Calculated properties

Q: What does r2SCAN+rVV10 give for Tl₂Ag₃InTe₄ [P4₂/mcm]?
A: The density is 7.73 g/cm^3, the energy above the convex hull of competing phases is 42 meV atom⁻¹ and the E_coh is 2.93 eV/atom.

Q: What does DFT (r2SCAN) give for LiAgNb₂O₆ [R3]?
A: The density is 5.65 g/cm^3, the energy above the convex hull of competing phases is 31 meV atom⁻¹ and the E_coh is 5.85 eV/atom.

Q: What does DFT (r2SCAN) give for ZrTi₂HfN₄ [P4mm]?
A: The bulk modulus is 264 GPa.

Task: estimate the DFT (r2SCAN) result for Hf3Mn2Ir [P-3m1].
Answer: density 13.13 g/cm^3, E_coh 5.86 eV/atom and total density of states (TDOS) at E_F 0.87 per eV per atom

Q: What does DFT-PBE give for KAlH4 [I41/a]?
A: The magnetic moment is 0.00 Bohr magnetons per atom.

Task: estimate the DFT (r2SCAN) result for KFeS₂ [C2/c].
Answer: average volume per atom 25.0 Å3/atom
In experiments on it, the volume is 24.80 Å³/atom (diffraction).

Task: estimate the DFT-PBEsol result for In₂AlNAs₂ [I-4m2].
Answer: theoretical band-gap energy 0.00 eV

Task: estimate the DFT-PBE result for La₃Os₂Cu₂Br₂ [P3m1].
Answer: magnetic moment 0.11 Bohr magnetons per atom